| compound | space group | case | experimental value | functional | remark | result |
|---|---|---|---|---|---|---|
| barium europium fluoride (BaEuF5) | C2/c, monoclinic | - | - | r2SCAN shifted to the HSE06 gap | - | direct optical absorption onset E_onset at 1 μm⁻¹ 5.32 eV; computed optical absorption onset relative to E_g 0.02 eV; direct optical absorption onset E_onset at 10 μm⁻¹ 6.90 eV; direct-transition absorption coefficient α(589 nm) 0.00 per μm; η_max of an ideal 0.5 μm thick solar cell (direct transitions only) 0.0 % |
| KUO11N3 | C2/c, monoclinic | - | - | DFT-r2SCAN | - | distance to the convex hull 0.0 meV atom⁻¹; cohesive energy 4.53 eV/atom; D_calc 3.55 g cm⁻³; spin-orbit-corrected formation energy per atom -1.284 eV/atom |
| ScIrSn | P63/mmc | - | - | DFT-r2SCAN | - | abs. cross section per particle volume (small sphere in water, 400–700 nm) 14 μm²/μm³; abs. cross section per particle volume (small sphere in water, 700–1350 nm) 7.9 μm²/μm³ |
| Sc6Ru5Zn intermetallic | Immm, orthorhombic | - | - | DFT-r2SCAN | - | formation enthalpy -0.59 eV/atom |
| Pt8PSe7 | R3m, rhombohedral | - | - | DFT-r2SCAN | - | D_calc 10.97 g cm⁻³; energy above the convex hull of competing phases 79 meV atom⁻¹; cohesive energy 4.51 eV/atom; density of states at the Fermi energy 0.41 per eV per atom |
| Fe2VGe | Fm-3m | - | - | DFT-r2SCAN | - | single-crystal elastic constant C11 279 GPa; single-crystal elastic constant C12 133 GPa; single-crystal elastic constant C44 132 GPa |
| Y2NiSn4 intermetallic | Amm2, orthorhombic | - | - | DFT-r2SCAN | - | interband ε_2 at 3 eV 16; interband ε_2 at 5 eV 9.1 |
| RbBS3 | P21/c, monoclinic | - | - | DFT-HSE06 | - | high-frequency dielectric constant 3.60; refractive index n 1.90; birefringence 0.302; below-gap reflectance 0.096; electronic polarizability volume 13.3 Å³ per formula unit |
| zirconium aluminum carbide (Zr4Al3C6) | P63/mmc, hexagonal | - | - | DFT-r2SCAN | - | formation enthalpy -0.74 eV/atom |
| strontium calcium selenide (SrCa2Se3) | Immm, orthorhombic | - | - | r2SCAN and r2SCAN+rVV10 | - | low-frequency dielectric constant 10.9 |
| cesium rubidium tantalum telluride (Cs2RbTaTe4) | I-42m, tetragonal | - | - | r2SCAN+rVV10 | - | m* of holes parallel to the (001) plane 1.1 m_e; hole mass parallel to the c-axis 1.3 m_e |
| SrPtWO6 | P312 | at 600 K | - | DFT-r2SCAN | - | intragrain lattice thermal conductivity along a for a grain size of 100 nm 2.4 W/(m·K); grain-interior phonon thermal conductivity parallel to b at 100 nm grain size 2.4 W/(m·K); c-axis κ_ph within one 100 nm crystallite 1.3 W/(m·K) |
| potassium lithium plutonium sulfide (KLiPuS3) | Cmcm, orthorhombic | - | - | DFT-r2SCAN | - | distance to the convex hull 1 meV atom⁻¹; cohesive energy 4.15 eV/atom; D_calc 4.38 g cm⁻³; spin-orbit-corrected formation energy per atom -1.734 eV/atom |
| magnesium zinc fluoride (Mg2ZnF6) | Pnnm, orthorhombic | electrons | - | HSE06 + SOC | - | 900 K Seebeck coefficient when doped to 1e+18 carriers per cubic centimeter -559 μV K⁻¹; 900 K Seebeck coefficient when doped to 1e+19 carriers per cubic centimeter -362 μV K⁻¹; 900 K Seebeck coefficient when doped to 1e+20 carriers per cubic centimeter -176 μV K⁻¹ |
| Sr2SnS3F2 | Pnma | - | volume = 20.79 Å³/atom (diffraction) | DFT-r2SCAN | - | volume 21.1 Å^3/atom |
| RbScSe2O6 | P63mc, hexagonal | - | - | DFT-r2SCAN | signs depend on the cell's orientation | ionic Pockels coefficient r33 0.18 pm/V; ionic Pockels coefficient r51 -0.89 pm/V; ionic Pockels coefficient r13 0.44 pm/V |